First-principles data

crystal  space group  case  theory  remark  result  experiment
C13H12N2O2  P-1  +2.4% biaxial strain in the (001) plane, other dimensions held  HSE06+D3  -  calculated band gap Eg 3.6 eV  -
Chevrel-phase SnMo6S8  -  -  r²SCAN+rVV10  -  average volume per atom 18 Å^3/atom  volume 18.54 Å³/atom (diffraction)
ZrNbAs2  P63mc  -  AM05  doubtful: it includes the strain energy of another functional's geometry  formation energy from the elements -0.8 eV per atom  -
monoclinic Cu2Lu2STe3  C2, #5  -  HSE06  -  average volume per atom 25 Å^3/atom  -
NiRh2Pt  P4/mmm  -  r2SCAN  -  Ni 3d PDOS at EF (states/eV/Ni atom) 0.94; Rh 4d PDOS at EF (states/eV/Rh atom) 1.10; Pt 5d PDOS at EF (states/eV/Pt atom) 0.68  -
rhombohedral Rb2BaMnI6  R-3, #148  -  r²SCAN+U+rVV10  -  mean Bader charge on rubidium atoms 0.85 e; mean Bader charge on barium atoms 1.49 e; mean Bader charge on manganese atoms 1.25 e; mean Bader charge on iodine atoms -0.74 e  -
CoNiAs  Cmcm  -  r2SCAN  -  total magnetic moment per atom 0.0 Bohr magnetons per atom  -
cubic Sr2AlVO6  Fm-3m, #225  on the lattice of Sr2AlTaO6  HSE06  -  calculated lowest direct band-gap energy E_dir 2.596 eV  -
cubic PbOsO3  Fd-3m, #227  -  r2SCAN  -  formation energy from the elements -1.1 eV per atom  -
orthorhombic GaAlN2  Pmc21, #26  positive charge carriers (holes)  HSE06 + spin-orbit coupling  -  Seebeck coefficient at 600 K and a carrier concentration of 1e+18 cm⁻³ 738 μV/K; Seebeck coefficient at 600 K and a carrier concentration of 1e+19 cm⁻³ 540 μV/K; Seebeck coefficient at 600 K and a carrier concentration of 1e+20 cm⁻³ 344 μV/K; Seebeck coefficient at 600 K and a carrier concentration of 1e+21 cm⁻³ 166 μV/K  -
Mg(IO3)2  P21  -  r2SCAN  -  mean Bader charge on magnesium atoms 1.78 e; mean Bader charge on iodine atoms 2.74 e; mean Bader charge on oxygen atoms -1.21 e  -
orthorhombic NbVMn  Imma, #74  -  r2SCAN  metallic, and in good metals electrons carry most of the heat  ratio of bulk modulus to shear modulus 1.92; longitudinal speed of sound 6.03 km/s; shear-wave speed cs 3.34 km/s; Debye-averaged speed of sound 3.72 km/s; characteristic Debye temperature Θ 455 K; amorphous limit of the lattice thermal conductivity 1.2 W/(m·K)  -
monoclinic FeCo3  P2/m, #10  -  r²SCAN + spin-orbit coupling  -  net spin magnetization 2.24 T  -
tetragonal CaNi2SiP  I4mm, #107  -  r2SCAN  -  real part of the dielectric constant at a wavelength of 633 nm -0.63; imaginary dielectric function ε2(633 nm) 7.9  -
triclinic PdV2S4  P-1, #2  -  HSE06  -  calculated band gap Eg 0.8 eV  -
monoclinic Ca2BiF  P21/c, #14  -  r²SCAN+rVV10  -  average volume per atom 26 Å^3/atom  -
orthorhombic NaH2SI  Pmma, #51  -  r²SCAN+rVV10 shifted to the HSE06 gap  -  long-wavelength refractive index 1.77; electronic dielectric constant 3.15; n(589 nm) 1.82; birefringence in the long-wavelength limit 0.141; 589 nm birefringence 0.161; Vd 25  -
Ag6SeO6  R-3  -2% biaxial strain in the (11-20) plane  PET-OMat-S (machine-learned potential)  -  average volume per atom 14 Å^3/atom  -
SrCuVTe3  P21/m  -  r²SCAN+rVV10  -  formation energy from the elements -0.9 eV per atom  -
orthorhombic CoCu4Sn7  Cmm2, #35  -  SG4  -  mean density of states in a window of roughly ±0.4 eV centred on EF 0.510 states/eV per atom  -
cubic YPd3S4  Pm-3n, #223  spin-orbit: if heavy  isotropic Eliashberg theory in r²SCAN  -  r2SCAN-based isotropic Migdal–Eliashberg critical temperature corrected for spin-orbit interaction where applicable 1.9 K  -
monoclinic CrNbSe4S  P21/m, #11  -  r²SCAN+rVV10  -  average volume per atom 21 Å^3/atom  -
hexagonal SrMgGa4  P6/mmm, #191  -  r2SCAN  -  spin polarization P of the electric current (P < 0 for minority spin) 0.00 %; smallest principal value of the plasma frequency tensor 4.69 eV; largest principal plasma frequency 7.32 eV; ρλ 11.1 10⁻¹⁶ Ω m²; best-axis ρλ product 9.3 10⁻¹⁶ Ω m²; worst-axis ρλ product 17.8 10⁻¹⁶ Ω m²  -
trigonal ZrSnSe2Te2  P3m1, #156  on the lattice of ZrTiSe2Te2  HSE06  -  calculated band gap Eg 0.0 eV  -